Simulation summary

DFT (PBEsol) run on ordered ZnSnAs₁.₅Sb₀.₅ [#5] finished: bulk modulus = 57 GPa
r2SCAN+rVV10 run on AsIrLa₄Se₂ [#10] finished: bulk modulus = 69 GPa
r2SCAN meta-GGA run on strontium platinum oxide (Sr₂PtO₄) [#55] finished: bulk modulus = 112 GPa
r2SCAN meta-GGA run on intermetallic Sc₂MgGa [#123] finished: bulk modulus = 66 GPa
r2SCAN meta-GGA run on calcium silver vanadium oxide (CaAg₂V₄O₁₂) [#125] finished: bulk modulus = 65 GPa
r2SCAN+U run on AsFeO₃ [#62] finished: bulk modulus = 147 GPa
r2SCAN meta-GGA run on As₃MnRh₆Si [#187] finished: bulk modulus = 203 GPa
r2SCAN meta-GGA run on Y2Ag3 [I4/mmm] finished: bulk modulus = 77 GPa
r2SCAN meta-GGA run on intermetallic Ir₂MoGa [#123] finished: bulk modulus = 287 GPa
r2SCAN meta-GGA run on intermetallic Sr₂Ag₇In [#115] finished: bulk modulus = 56 GPa
DFT (PBEsol) run on La₄O₃Se [#221] finished: bulk modulus = 109 GPa
r2SCAN meta-GGA run on yttrium ruthenium arsenide (YRu₆As₄) [#187] finished: bulk modulus = 218 GPa
r2SCAN meta-GGA run on O₇P₂Sn [#14] finished: bulk modulus = 46 GPa
r2SCAN meta-GGA run on intermetallic BaSrCa₄ [#216] finished: bulk modulus = 15 GPa
PET-OMat-S (machine-learned potential) run on Ag₃BiCsRb₂Sb [#160] finished: bulk modulus = 15 GPa
r2SCAN meta-GGA run on BaTa4O6 [P4/mmm] finished: bulk modulus = 220 GPa
r2SCAN meta-GGA run on F₂O₉Pb₂Ti₄ [#12] finished: bulk modulus = 130 GPa
r2SCAN meta-GGA run on C₂MgO₆Sn [#148] finished: bulk modulus = 92 GPa
DFT (PBEsol) run on barium gadolinium oxide (BaGdO₂) [#166] finished: bulk modulus = 108 GPa
DFT (PBEsol) run on AlBHfPbSe₆ [#146] finished: bulk modulus = 36 GPa
PBE, Reuss's bound, as under hydrostatic pressure run on monazite CeO₄P finished: bulk modulus = 100 GPa; vs experiment: bulk modulus = 121 GPa (polycrystal)
r2SCAN meta-GGA run on HfZrZn2In [Amm2] finished: bulk modulus = 114 GPa
r2SCAN+rVV10 run on AsS₂Se₃Sn₆ [#12] finished: bulk modulus = 58 GPa
r2SCAN meta-GGA run on PrAs2 [P21/c] finished: bulk modulus = 70 GPa
PET-OMat-S (machine-learned potential) run on Sc4PTe4 [I4/m] finished: bulk modulus = 48 GPa
r2SCAN meta-GGA run on intermetallic YAg₃Al₂ [#65] finished: bulk modulus = 99 GPa
r2SCAN meta-GGA run on intermetallic Hf₂Zr₂Al₃ [#191] finished: bulk modulus = 116 GPa
r2SCAN meta-GGA run on barium bismuth gallium oxide (BaBi₂Ga₂O₇) [#5] finished: bulk modulus = 39 GPa
r2SCAN meta-GGA run on barium gallium titanium oxide (Ba₃Ga₂TiO₈) [#164] finished: bulk modulus = 114 GPa
r2SCAN meta-GGA run on intermetallic Sr₃Sn₂ [#96] finished: bulk modulus = 32 GPa
HSE06 hybrid DFT run on intermetallic ScPd₄Au [#216] finished: bulk modulus = 152 GPa
r2SCAN+rVV10 run on titanium silicide (Ti₅Si₃) [#193] finished: bulk modulus = 151 GPa; vs experiment: bulk modulus = 140 GPa (single crystal, Hill average of elastic constants measured by resonance)